Crystal  Symmetry  Theory  Result  lab value
PtNi₄  Imma  r2SCAN meta-GGA  magnetisation μ0M 0.69 T; DOS spin polarization at EF -78 %  -
Sc₅Sb₃N  P6₃/mcm  r2SCAN meta-GGA  magnetisation μ0M 0.057 T; DOS spin polarization at EF 21 %  -
Sc3Zr  Imm2  r2SCAN meta-GGA  magnetisation μ0M 0.12 T; DOS spin polarization at EF 6 %  -
Ca2FeO4  I4/mmm  r2SCAN+U  magnetisation μ0M 0.56 T; DOS spin polarization at EF 100 %  -
Fe₃Ti₂Ge  R-3m  r2SCAN meta-GGA  magnetisation μ0M 0.60 T; DOS spin polarization at EF 34 %  -
PuCr₂Tl₃S₆  C2/m  r2SCAN meta-GGA  magnetisation μ0M 0.47 T; DOS spin polarization at EF 100 %  -
YbHfRh2  P4/mmm  r2SCAN meta-GGA  magnetisation μ0M 0.056 T; DOS spin polarization at EF -66 %  -
Cr₈GaCu₃Se₁₆  R3m  r2SCAN meta-GGA  magnetisation μ0M 0.46 T; DOS spin polarization at EF 65 %  -
Rh₆NiCr₂  Fmmm  r2SCAN meta-GGA  magnetisation μ0M 0.19 T; DOS spin polarization at EF 36 %  -
Co₃NiBaO₈  R-3m  r2SCAN meta-GGA  magnetisation μ0M 0.069 T; DOS spin polarization at EF -100 %  -
CuNi₃La₆  P2₁/m  r2SCAN meta-GGA  magnetisation μ0M 0.025 T; DOS spin polarization at EF -1 %  -
Ni₅Ba₆O₁₅  R32  r2SCAN+U  magnetisation μ0M 0.064 T  -
KUNb6Cl18  R3  r2SCAN+U  magnetisation μ0M 0.053 T  -
NpCrNa₂O₆  P2₁/c  r2SCAN meta-GGA  magnetisation μ0M 0.30 T; DOS spin polarization at EF 100 %  -
Pd₃EuS₄  Pm-3n  r2SCAN meta-GGA  magnetisation μ0M 0.51 T; DOS spin polarization at EF 58 %  Pd3EuS4 (Pm-3): saturation moment per atom = 0.4625 μB (in a saturating field, magnetisation below 3 K)
PtNiSr₂O₆  C2/m  r2SCAN+U  magnetisation μ0M 0.38 T; DOS spin polarization at EF -100 %  -
TcCs₃F₇  P4/mbm  r2SCAN meta-GGA  magnetisation μ0M 0.15 T  -
CrAgNa₂Br₆  R3  r2SCAN+U+rVV10  magnetisation μ0M 0.13 T  -
Al₆Fe₁₀B  P-31m  r2SCAN meta-GGA  magnetisation μ0M 1.30 T; DOS spin polarization at EF -50 %  -
CuSr₂Ge  P2₁/m  r2SCAN meta-GGA  magnetisation μ0M 0.035 T; DOS spin polarization at EF -4 %  -
Al₄AgTe₇  Pmn2₁  r2SCAN+rVV10  magnetisation μ0M 0.027 T; DOS spin polarization at EF 1 %  -
Zr6Cu5Al  Immm  r2SCAN meta-GGA  magnetisation μ0M 0.19 T; DOS spin polarization at EF -45 %  -
C12H12Cl2CuN4O10  P-1  r2SCAN+rVV10  magnetisation μ0M 0.028 T  -
FeMnTl₂Cl₆  C2/m  r2SCAN+U+rVV10  magnetisation μ0M 0.048 T  -